tantalum in No. 229, diffusion of Ta-site Zr via Ta vacancies, bcc; DFT-r2SCAN; migration barrier for 3D percolation: 0.88 eV; highest TS energy among impurity hops: 0.42 eV; diffusivity activation energy EA: 3.41 eV; monovacancy formation energy: 3.05 eV; solute–vacancy binding energy Eb (Eb > 0 for attraction): 0.51 eV
Pd2Pt3Sn2 in No. 12; DFT-r2SCAN; ⟨q_Bader⟩(Pd): -0.20 e; ⟨q_Bader⟩(Pt): -0.56 e; ⟨q_Bader⟩(Sn): 1.04 e
K2Li2ThSe4 in No. 12; r2SCAN+rVV10; distance to the convex hull: 12 meV per atom; cohesion energy: 4.17 eV per atom; density: 4.41 g/cm3; DFT+SOC formation energy: -1.695 eV per atom
Ca6SnO8 in Fm-3m, N on O's site, site 24e at 0.22 0 0; r2SCAN with HSE06 band edges; unpaired electron number in the q = +2 state: 1; unpaired electron number in the q = +1 state: 2; unpaired electron number in the q = 0 state: 1; unpaired electron number in the q = -1 state: 0.00
NaAlP in No. 12; DFT-r2SCAN; sodium electric field gradient (Vzz): 0.54 ×10²¹ V/m²; EFG asymmetry (Na): 0.86; Na NQCC (absolute value): 1.35 MHz; highest zero-field quadrupole resonance frequency of the Na nuclei: 0.754 MHz; aluminum electric field gradient (Vzz): -2.42 ×10²¹ V/m²; EFG asymmetry (Al): 0.34
Mg2CdAu3Zn2 in No. 71; DFT-PBEsol; DOS within ~0.2 eV of EF: 0.271 states/eV per atom; G_VRH: 29.56 GPa; VRH Young's modulus: 79.99 GPa; Poisson's ratio (Voigt–Reuss–Hill average): 0.353; longitudinal wave speed cL in a polycrystal: 3.463 km s⁻¹; polycrystalline shear wave velocity: 1.650 km s⁻¹
pyrochlore Y2Ti2O7 in Fd-3m, gap: HSE06, wavelength: 589, thickness: 500; an independent-particle absorption spectrum (r2SCAN, shifted to HSE06's gap); calculated blueshift of the optical absorption onset from the electronic band gap: 0.03 eV; 589 nm refractive index: 2.25; birefringence at 589 nm: 0.000; vs experimental value: refractive index 2.34 (quoted bulk value)
ZnGa2GeN4 in No. 121, temperature: 300, grain: 20; Boltzmann equation in the hybrid HSE06; direction-averaged lattice thermal conductivity κ_lat at 300 K from the HSE06 phonon BTE: 90.04 W/m·K; HSE06 Boltzmann-transport lattice thermal conductivity κl along the poorest-conducting direction at 300 K: 88.69 W/m·K; lattice thermal conductivity anisotropy ratio κ_max/κ_min at 300 K (BTE, HSE06): 1.05; HSE06 mean relative line width of the phonon modes at 300 K from the Peierls-Boltzmann equation: 0.39 %; κC/(κP + κC) at 300 K (phonon BTE, HSE06): 0.20 %; average lattice thermal conductivity at 300 K for a grain size of 20 nm (HSE06): 11.5 W/m·K
CuC12N4H8Br2 in No. 2; r2SCAN+rVV10; electron effective mass mn* (density of states): 9.0 m₀; effective density of states at the conduction band edge at 300 K: 6.7e+20 cm⁻³; energy difference from the first conduction band to the next with the same spin: 0.91 eV; separation between the spin-up and spin-down conduction band minima: 0.96 eV; mh: 16 m₀; hole DOS mass mdh: 11 m₀
CdBe2Se3 in Fdd2; DFT-HSE06; calculated lowest direct bandgap: 3.34 eV; calculated band gap in the presence of spin-orbit coupling: 3.23 eV
Mg3ZnO4 in P4/mmm, Al on Zn's site, in the growth that favours it most; r2SCAN with HSE06 band edges; E_form at the VBM (q = +1): -2.39 eV; E_form at the VBM (q = 0): 2.10 eV
GeF2 in Pnma; r2SCAN+rVV10; dE_g/dP: 7.0 meV/GPa; calculated volumetric deformation potential of the energy gap: -0.13 eV; calculated volume deformation potential of the minimum direct band gap: -0.24 eV; bulk modulus of elasticity: 19.1 GPa
demicheleite-(I) (bismuth sulfoiodide) in No. 62; DFT-r2SCAN; B0: 15 GPa
BaCoRhGe2 in No. 119; DFT-r2SCAN; worst-axis ρ0λ: 37.7 ×10⁻¹⁶ Ω m²
LiBa4CuO4(CO3)2 in No. 121, conduction-band electrons; HSE06+SOC; S (900 K, doping 1e+18 cm⁻³): -713 uV/K; S (900 K, doping 1e+19 cm⁻³): -515 uV/K; S (900 K, doping 1e+20 cm⁻³): -316 uV/K; S (900 K, doping 1e+21 cm⁻³): -120 uV/K
FeVF6 in No. 148, T/K = 600; r2SCAN+U; a-axis κph within one 100 nm crystallite: 3.2 W/m·K; single-grain lattice thermal conductivity κl (b axis, 100 nm grain): 3.2 W/m·K; lattice thermal conductivity κL of an individual 100 nm crystallite along the c axis: 4.2 W/m·K